| compound | space group | case | theory | result | expt. |
|---|---|---|---|---|---|
| tetragonal intermetallic ScTaFe2 | P4/mmm | - | r2SCAN meta-GGA | Ta–Fe nearest-neighbor distance 2.60 Å; Sc–Fe nearest-neighbor distance 2.74 Å | - |
| tetragonal intermetallic Ti2RuNi2Al5 | P4/mmm | (101) face, film 8.6 angstroms in thickness | r2SCAN meta-GGA | average nearest-neighbor distance ⟨dNN⟩ 2.531 Å; extent of the slab's atomic coordinates along the surface normal 8.089 Å; separation of the closest pair of atoms 2.369 Å | - |
| hexagonal tantalum vanadium boride (TaVB4) | P6/mmm | - | r2SCAN meta-GGA | Im ε_inter at ħω = 0.5 eV 99; Im ε_inter at ħω = 0.75 eV 90; Im ε_inter at ħω = 1 eV 65; Im ε_inter at ħω = 1.25 eV 42; Im ε_inter at ħω = 1.5 eV 29; Im ε_inter at ħω = 2 eV 14 | - |
| trigonal silver aluminum sulfide (AgAlS2) | P3m1 | - | PET-OMat-S (machine-learned potential) | volume per atom 18.7 Å³ per atom | volume = 18.14 Å³/atom (diffraction) |
| orthorhombic intermetallic FeAl2 | Cmcm | - | r2SCAN meta-GGA | small-sphere absorption in water over the 400–700 nm range 11 μm²/μm³; small-sphere absorption in water over the 700–1350 nm range 5.2 μm²/μm³ | - |
| stannite CuZn2GaSe4 | - | - | Boltzmann equation in the hybrid HSE06 | wave-like tunneling fraction of κL at 300 K from the Boltzmann transport equation with HSE06 2.00 %; max/min LTC anisotropy at 300 K (DFT-HSE06 + BTE) 1.13; LTC in the most thermally resistive direction at 300 K from the phonon Boltzmann equation at the HSE06 level 8.15 W/m-K; HSE06 mean relative line width of the phonon modes at 300 K from the Peierls-Boltzmann equation 1.40 %; mean phonon thermal conductivity at 300 K from Boltzmann transport with the HSE06 hybrid functional 8.50 W/m-K; average lattice thermal conductivity at 300 K for a grain size of 20 nm (HSE06) 2.03 W/m-K | - |
| hexagonal TlInS2(0001) on rock-salt LiI(111) | - | - | r²SCAN+rVV10 with HSE06 band edges | Ev(TlInS2) - Ev(LiI) 1.33 eV; Ec(TlInS2) - Ec(LiI) -2.85 eV | - |
| tetragonal intermetallic Hf2MnIn | P4/mmm | (110) face, film 6.6 angstroms in thickness | r2SCAN meta-GGA | average nearest-neighbor distance ⟨dNN⟩ 2.754 Å; extent of the slab's atomic coordinates along the surface normal 4.899 Å; separation of the closest pair of atoms 2.561 Å | - |